Computed values

crystal & space group & system & functional & remark & result & experiment \\
\hline
tetragonal NaLiO & P4/nmm & - & r2SCAN+rVV10 & - & atomic volume 9.8 Å³/atom & - \\
rock-salt SrS & Fm-3m & +4.5% biaxial strain in the (111) plane & DFT-PBEsol & without LO-TO splitting & highest-frequency Γ mode without LO–TO splitting 164 cm^-1 & unstrained SrS (NaCl type, Fm-3m): zone-centre TO phonon 194 cm⁻¹ \\
tetragonal W$_{4}$Cr & I4/m & - & DFT (LDA) & - & absorption length at 30.4 nm (TDDFT) 13.9 nm; absorption length at 58.4 nm (TDDFT) 5.5 nm; TDDFT reflectance at 30.4 nm 0.85 %; TDDFT reflectance at 58.4 nm 43.9 % & - \\
MnFeCoNi & F-43m & - & DFT-r2SCAN & - & maximum local moment m$_{max}$ 3.61 Bohr magnetons; magnetic polarization J 2.35 T; Fermi-level spin polarization magnitude 48 %; min(E$_{non}$-FM) − E$_{FM}$ 196.1 meV per magnetic atom & MnFeCoNi (fcc, Fm-3m): saturation moment per atom 0.19 μB (as-cast, not at 0 K) \\
tetragonal Zn$_{2}$SSe & P-4m2 & (001) biaxial strain, ε = -3% & PET-OMAD-S+D3(BJ) (machine-learned potential) & - & E$_{strained}$ − E$_{unstrained}$ 9.964 meV per atom; direction-averaged in-plane stress σ$_{ip}$ (positive for tension) -2.730 GPa & - \\
fluorite-type CoSi2 & Fm-3m & at 15 GPa & MACE-MPA-0 (machine-learned potential) & - & softest optical mode frequency at q = 0 (negative if unstable) 354.9 cm^-1 & - \\
Na2Co2SnSe5 & C2 & - & BEEF-vdW & - & magnetization M 0.00 μB per atom & - \\
monoclinic Na$_{5}$Fe$_{3}$O$_{8}$ & C2/m & - & r2SCAN+U & the magnetic order is undecided & maximum local moment m$_{max}$ 3.97 Bohr magnetons; magnetic polarization J 0.00 T; min(E$_{non}$-FM) − E$_{FM}$ -15 meV per magnetic atom & - \\
trigonal TaAl & P-3m1 & - & DFT-PBEsol & - & softest optical mode frequency at q = 0 (negative if unstable) -38.05 cm^-1 & - \\
TlLaSe4 & P4/n & temperature: 300 & DFT-r2SCAN & - & κ$_{L}$ along the highest-κ direction at 300 K (r2SCAN, BTE) 0.95 W/m·K; lattice thermal conductivity along the least conductive direction at 300 K (BTE, r2SCAN) 0.34 W/m·K; ratio of maximum to minimum directional lattice thermal conductivity at 300 K from the Boltzmann transport equation with the r2SCAN functional 2.76; direction-averaged phonon thermal conductivity of the isotopically pure crystal at 300 K from the Boltzmann transport equation with r2SCAN 0.75 W/m·K; mean relative phonon linewidth at 300 K (r2SCAN) 3.7 %; proportion of the phonon thermal conductivity due to interband tunnelling at 300 K in r2SCAN 15 % & - \\
orthorhombic ZnSn$_{2}$As$_{3}$ & Imm2 & - & r2SCAN+rVV10 & - & atomic volume 26.4 Å³/atom & - \\
rhombohedral Al$_{3}$CrO$_{6}$ & R3 & - & r2SCAN+U, quasi-harmonic to first order & - & mean linear thermal expansivity α (r2SCAN+U, T = 300 K) 5.4 ppm/K; r2SCAN+U mean CLTE, 300 K to 1000 K 7.4 ppm/K; thermodynamic Grüneisen parameter at 300 K from r2SCAN with a Hubbard U correction 1.28 & - \\
SrZn2Sb2 & P-3m1 & - & DFT-r2SCAN & - & ρ 5.63 g/cm³; energy above the convex hull of competing phases -42 meV per atom; E$_{coh}$ 2.57 eV per atom; electronic density of states at the Fermi level N(E$_{F}$) 0.01 per eV per atom & - \\
galena (PbS) & Fm-3m & - & DFT (LDA) & - & atomic volume 25.1 Å³/atom & volume 25.91 Å³/atom (150 K, diffraction) \\
monoclinic Ga$_{2}$Cr$_{3}$O$_{8}$ & C2/m & - & r2SCAN+U & - & ρ 4.96 g/cm³; energy above the convex hull of competing phases -6 meV per atom & - \\
Cd3GaSb3 & Pca21 & - & r2SCAN+rVV10 & - & magnetization M 0.00 μB per atom & - \\
orthorhombic TaNb & Cmme & - & DFT-r2SCAN & - & ρ 12.60 g/cm³; energy above the convex hull of competing phases 5 meV per atom; E$_{coh}$ 7.20 eV per atom; electronic density of states at the Fermi level N(E$_{F}$) 1.36 per eV per atom & - \\
CeGeO4 & I41/a & - & r2SCAN+rVV10 & - & magnetization M 0.00 μB per atom & - \\
orthorhombic TaNbO$_{5}$ & Pmm2 & molybdenum substituting for niobium (Mo$_{Nb}$) (site 1 of 2), 1 out of 4 & DFT-PBE & - & theoretical largest eigenvalue gap in the neighborhood of the Fermi level 1.308 eV; theoretical energy gap between occupied and unoccupied states 0.000 eV & - \\
Hf(SeO3)2 & P21/c & - & r2SCAN+rVV10 & - & ΔH$_{f}$ -1.81 eV per atom & - \\
rhombohedral AgSn$_{5}$As$_{3}$P & R3m & - & r2SCAN+rVV10 & - & theoretical E$_{g}$ 0.00 eV & - \\
rhombohedral C & R-3m & 2D slab, 2L & optB86b-vdW & - & energy of cleavage 0.45 J/m^2 & - \\
monoclinic SeS$_{2}$ & C2 & - & r2SCAN+rVV10 & - & ρ 3.12 g/cm³; energy above the convex hull of competing phases 33 meV per atom; E$_{coh}$ 2.92 eV per atom & - \\
L12 MgAg$_{3}$ & - & (001) biaxial strain, ε = -2.4% & EAM (force field) & - & atomic volume 18.0 Å³/atom & unstrained MgAg3 (Pm-3m): volume 17.34 Å³/atom (diffraction) \\